First-principles data

ScAs3S6 (P2_1, No. 4) by r²SCAN+rVV10 => average volume per atom 24.3 Å^3/atom
ZnSnSb2 (I-42d), +0.8% uniaxial strain along [110] by PET-MAD-S 1.6 (machine-learned potential) => average volume per atom 31.5 Å^3/atom
Ba2SrAs2 (P-3m1, No. 164) by SOGGA => average volume per atom 34.6 Å^3/atom
CaLa2Ag6 (P6/mmm, No. 191), -1.6% uniaxial strain along [11-20] by PET-OMat-S (machine-learned potential) => average volume per atom 24.8 Å^3/atom
CsErZnSe3 (Cmcm, No. 63) by r²SCAN+D3 => average volume per atom 29.2 Å^3/atom; vs measured: volume = 29.45 Å³/atom (153 K, diffraction)
BaBi2Te4 (Cmcm, No. 63) by r²SCAN+rVV10 => average volume per atom 37.1 Å^3/atom
Ga2AlPSb2 (P3m1), +0.75% uniaxial strain along [1-100] by r²SCAN => average volume per atom 26.2 Å^3/atom
AgAl7 (Fm-3m) by MACE-MPA-0 (machine-learned potential) => average volume per atom 16.6 Å^3/atom
ZnSiSb2 (Pna21) by r²SCAN => average volume per atom 27.5 Å^3/atom
Y3CoAlS7 (P6_3, No. 173) by r²SCAN => average volume per atom 20.4 Å^3/atom
Sr2Pt3AgAs4 (P-4m2, No. 115) by r²SCAN => average volume per atom 20.4 Å^3/atom
Cs2Li2PuO4 (C2/m, No. 12) by r²SCAN+U => average volume per atom 16.6 Å^3/atom
ScCrNbO6 (P-31c, No. 163) by r²SCAN+U => average volume per atom 11.1 Å^3/atom
HfTi5N6 (P4/mmm) by PET-OMat-S (machine-learned potential) => average volume per atom 10.0 Å^3/atom
LaCeIr2Ga6 (Amm2, No. 38) by HISS => average volume per atom 19.4 Å^3/atom
MnCoRhAs (F-43m, No. 216) by r²SCAN => average volume per atom 13.2 Å^3/atom